Calculated properties

PET-OMAD-S (machine-learned potential) gives a neutral vacant palladium site (next to 3 In and 9 Pd) in rhombohedral InPd5 [R32, no. 155] (Pd-rich environment, 24 atoms per supercell) a defect formation energy of 1.08 eV.

DFT-r2SCAN gives tetragonal AuNi3Y2Ge4 [P-4m2, no. 115] an unscreened intraband plasma energy of 4.92 eV, a smallest principal Drude plasma energy ħω_p of 4.22 eV, an energy of the lowest plasmon mode of 16.40 eV, a −Re(ε)/Im(ε) at a wavelength of 633 nm of 0.14, a percentage of solar radiation absorbed by an opaque slab of 43 % and a light transmittance τv of a 10 nm layer of 33 %.

DFT-r2SCAN predicts that orthorhombic Zr2BC [Cmcm, no. 63] has a B0 of 200 GPa.

DFT-r2SCAN predicts that TiNiGe2 [P4/nmm] has a Re(ε) at 633 nm of 4.8 and an imaginary part of the relative permittivity at 633 nm of 23.

DFT-r2SCAN gives tetragonal Sn3Ag4Ba2Ge [P-4m2, no. 115] a total DOS at the Fermi energy calculated with SOC of 0.45 per eV per atom.

r2SCAN+U predicts that trirutile WV2O6 has an electron effective mass of 2.30 m_e.

MACE-MPA-0 (machine-learned potential) gives monoclinic Cu4PtNi3 [P2/m, no. 10] an E_form of -0.02 eV/atom.

r2SCAN+U gives triclinic Mn3CuLa4O12 [P-1, no. 2] a spontaneous magnetization of 0.49 T and a DOS spin polarization at EF of 100 %.

DFT-r2SCAN predicts that monoclinic Ca4YbO10B3 [Cm, no. 8] has a calculated density of 3.97 g/cm³.

Experiment gives RhBiO3 (Pnma) a band gap of 1.3 eV (powder, diffuse reflectance). DFT-HSE06 predicts that rhombohedral RhBiO3 [R3c, no. 161] has a calculated energy band gap of 1.96 eV.

DFT-r2SCAN predicts that Ba2AuGe3 [P-6m2] has an unscreened intraband plasma energy of 3.96 eV, a smallest principal Drude plasma energy ħω_p of 1.31 eV, an energy of the lowest plasmon mode of 11.22 eV, a −Re(ε)/Im(ε) at a wavelength of 633 nm of 0.22, a percentage of solar radiation absorbed by an opaque slab of 49 % and a light transmittance τv of a 10 nm layer of 45 %.

DFT-PBEsol gives trigonal CoRu [P3m1, no. 156] a near-Fermi-level density of states (DOS, window half-width ≈ 0.4 eV) of 1.112 states/eV per atom, a DOS spin polarization near EF of -6.40 % and a largest single-site spin moment (m_max) of 1.442 μ_B.

DFT-r2SCAN gives Li5ScPd6 [Cmmm] a spectral extent of optical hyperbolicity of 0.00 eV and an average interband dielectric loss factor ε″ over the 800–2500 nm band of 25.

DFT-PBEsol gives monoclinic InSc2S [C2/m, no. 12] a volume of 20.2 Å3/atom.

In experiments on MgWO4 (P2/c), the bulk modulus is 160 GPa (wolframite, powder, high-pressure x-ray diffraction). DFT (LDA) predicts that wolframite-type magnesium wolframate has a B0 of 157 GPa.

DFT-r2SCAN gives hexagonal PdMgLa [P-62m, no. 189] a ħω_p of 3.03 eV, a square root of the mean-square Fermi velocity of 3.43 ×10⁵ m/s, a ρ·λ of 19.9 ×10⁻¹⁶ Ω m², a lowest plasma frequency ωp of 2.72 eV, a highest plasma frequency ωp in any direction of 3.56 eV and a resistivity–mean free path product along the best axis of 14.0 ×10⁻¹⁶ Ω m².

DFT-HSE06 predicts that rhombohedral HgPbBr2 [R-3m, no. 166] has a calculated direct band gap of 2.63 eV, a calculated band gap with SOC of 1.75 eV and a calculated minimum vertical band gap in the presence of SOC of 2.17 eV.

DFT-r2SCAN gives orthorhombic NbTa14Zr [Cmmm, no. 65] an unscreened intraband plasma energy of 6.72 eV, a smallest principal Drude plasma energy ħω_p of 5.98 eV, an energy of the lowest plasmon mode of 21.38 eV, a −Re(ε)/Im(ε) at a wavelength of 633 nm of 0.86, a percentage of solar radiation absorbed by an opaque slab of 31 % and a light transmittance τv of a 10 nm layer of 47 %.

DFT-HSE06 gives monoclinic PuPbBr6 [C2/m, no. 12] a calculated band gap of the monolayer of 1.38 eV.

DFT-HSE06 gives C10H6CrO5 [P-1] a calculated direct band gap of 3.39 eV and a calculated band gap with SOC of 3.36 eV.

DFT-r2SCAN predicts that monoclinic ZnPt5 [C2/m, no. 12] has an ε″ (interband, 0.5 eV) of 134, an ε″ (interband, 0.75 eV) of 74, an ε″ (interband, 1 eV) of 56, an ε″ (interband, 1.25 eV) of 44, an ε″ (interband, 1.5 eV) of 32 and an ε″ (interband, 2 eV) of 20.

DFT-HSE06 predicts that FeMoO3 [C2/m] has a calculated direct band gap of 1.26 eV and a calculated density of 5.86 g/cm³.

DFT-r2SCAN predicts that tetragonal ZrBaN2 [I-42d, no. 122] has a volume of 19.4 Å3/atom.

DFT-r2SCAN gives orthorhombic Al7Cu5Hf [Imm2, no. 44] a reflectance at 450 nm of 61 %, a reflectance at 550 nm of 61 %, a reflectance at 633 nm of 60 % and a reflectance at 650 nm of 60 %.